DFT results

Calculations on monoclinic VNaTeO₅ (P2₁/c) with DFT-r2SCAN yield a ΔE_hull of 0.0 meV/atom, an E_coh of 4.75 eV atom⁻¹, a ρ_calc of 4.22 g/cc and a formation energy with SOC of -1.962 eV atom⁻¹.

With DFT-r2SCAN, we obtain for tetragonal CuCl₂ (I4₁/a) a G of 11 GPa and a Young's modulus E of 27 GPa.

With DFT-r2SCAN, we obtain for Sc5CoAu2 (Pbam) a N_3d(EF) of Sc in states/(eV·Sc atom) of 0.68, a N_3d(EF) of Co in states/(eV·Co atom) of 0.17 and a N_5d(EF) of Au in states/(eV·Au atom) of 0.047.

Calculations on trigonal CdAg₂Rb₃Cl₉ (P3̄m1) with r²SCAN+rVV10 yield a N_4d(EF) of Ag in states/(eV·Ag atom) of 0.56, a N_4d(EF) of Cd in states/(eV·Cd atom) of 0.023 and a N_3p(EF) of Cl in states/(eV·Cl atom) of 0.22.

With DFT-r2SCAN, we obtain for AgInCr4S8 (F-43m) (at 600 K) a median free path of the heat carriers of 65 nm, a median speed of heat-carrying phonons of 2.6 km/s and a median lifetime of the phonons responsible for heat conduction of 27 ps.

Calculations on tetragonal InNbZr₂ (P4/mmm) with DFT-r2SCAN yield an elastic tensor component C11 of 156 GPa, an elastic tensor component C12 of 99.5 GPa, an elastic tensor component C13 of 86.6 GPa, an elastic tensor component C33 of 135 GPa, an elastic tensor component C44 of 58.2 GPa and an elastic tensor component C66 of 59.6 GPa.

With DFT-PBEsol, we obtain for cubic Fe₁₃Ge₃ (Pm3̄m) (+3% strain applied along the [111] axis) a calculated band gap of 0.0 eV.

Calculations on Zr2CuAl5 (Pbam) with DFT-r2SCAN yield a dNN(Cu–Al) of 2.77 Å and a dNN(Zr–Al) of 2.83 Å.

Calculations on a (110)-oriented cubic CuBC₄N₄ surface (P4̄3m) (outermost layer N, subsurface C, from the bulk band edges) with DFT-HSE06 yield a surface ionization potential of 8.3 eV.

With DFT-r2SCAN, we obtain for monoclinic Zn₃Sb₂As₄ (P2₁/c) a formation enthalpy of -0.2 eV atom⁻¹.

With DFT-HSE06, we obtain for YCu7O12 (Im-3) a calculated direct band gap of 2.06 eV.

Calculations on Mn3Pt4Al (I4/mmm) with DFT-r2SCAN yield an Al-site Vzz of 0.22 ×10²¹ V/m², a (Vxx − Vyy)/Vzz at the Al site of 0.16, a magnitude of the Al quadrupole coupling constant of 0.795 MHz and a highest pure quadrupole resonance frequency of aluminum of 0.237 MHz.

With DFT-PBEsol, we obtain for In4PBi2Sb (I-4) a formation enthalpy of 0.0 eV atom⁻¹.

Calculations on Ba2BiTcO6 (I4/m) with DFT-r2SCAN yield a formation enthalpy of -2.2 eV atom⁻¹.

Calculations on monoclinic LaCO (C2/m) with r²SCAN shifted to the HSE06 gap yield a b-axis refractive index at 589 nm of 2.03, a 589 nm refractive index along an indicatrix axis inclined at 33° to a of 2.04 and a RI at 589 nm (27° from the c axis) of 2.21.

Calculations on monoclinic Ti₂Y₂O₇ (C2/m) with DFT-r2SCAN yield a mean atomic volume of 15 Å3/atom. Experiment gives Ti2Y2O7 (Fd-3m) a volume of 11.70 Å³/atom (293 K, diffraction).

With DFT-r2SCAN, we obtain for SrCu4AsP2 (P4/mmm) a bare plasma frequency ωpl of 4.06 eV, a Fermi-surface rms average of vF of 5.76 ×10⁵ m/s, a product of electrical resistivity ρ and carrier mean free path λ of 18.5 ×10⁻¹⁶ Ω m², a plasma frequency along the direction where it is lowest of 3.96 eV, a maximum plasma energy ħω_p of 4.25 eV and a figure of merit ρλ along the optimal transport axis of 16.6 ×10⁻¹⁶ Ω m².

Calculations on trigonal ReNiAcO₆ (P312) with r²SCAN+U yield an ab-plane effective electron mass of 1.0 m₀ and an electron effective mass along c of 1.3 m₀.

With DFT-r2SCAN, we obtain for a (110)-oriented cubic Zn₂Ge₃O₈ surface (P4₃32) (outermost layer half a layer of Ge₄O₄, subsurface 2 O, from the bulk band edges) a conduction band minimum below the vacuum level of 4.3 eV.

Calculations on monoclinic C₈H₁₀K₄O₁₃ (C2) with r²SCAN+rVV10 yield an elastic tensor component C44 of 10.0 GPa, an elastic tensor component C55 of 11.4 GPa, an elastic tensor component C66 of 4.9 GPa, an elastic tensor component C15 of -7.7 GPa, an elastic tensor component C25 of 0.2 GPa and an elastic tensor component C35 of -2.8 GPa.

With DFT-r2SCAN, we obtain for K4PaO5 (P-1) an occupation n_3p per K atom of 6.0, a VBM-referenced center of mass of the occupied K 3p partial DOS of -12.26 eV, an occupation n_6d per Pa atom of 1.7, a VBM-referenced center of mass of the occupied Pa 6d partial DOS of -2.33 eV, an occupation n_5f per Pa atom of 1.6 and a VBM-referenced center of mass of the occupied Pa 5f partial DOS of -1.27 eV.

With DFT-r2SCAN, we obtain for tetragonal Ru₅CoV₄ (P4/mmm) a bare plasma frequency ωpl of 4.14 eV, a Fermi-surface rms average of vF of 3.44 ×10⁵ m/s, a product of electrical resistivity ρ and carrier mean free path λ of 10.8 ×10⁻¹⁶ Ω m², a plasma frequency along the direction where it is lowest of 2.96 eV, a maximum plasma energy ħω_p of 4.61 eV and a figure of merit ρλ along the optimal transport axis of 8.59 ×10⁻¹⁶ Ω m².

With DFT-r2SCAN, we obtain for Sr4Pd2Zn (Cm) an occupation n_4d per Pd atom of 9.7, a palladium 4d band centre (filled states only, Fermi level at zero) of -2.78 eV, an occupation n_3d per Zn atom of 10 and a zinc 3d band centre (filled states only, Fermi level at zero) of -7.41 eV.

With PET-MAD-S 1.6 (machine-learned potential), we obtain for rhombohedral Sn₂KAs₂ (R3̄m) a softest optical mode frequency at q = 0 (negative if unstable) of 35.88 cm-1.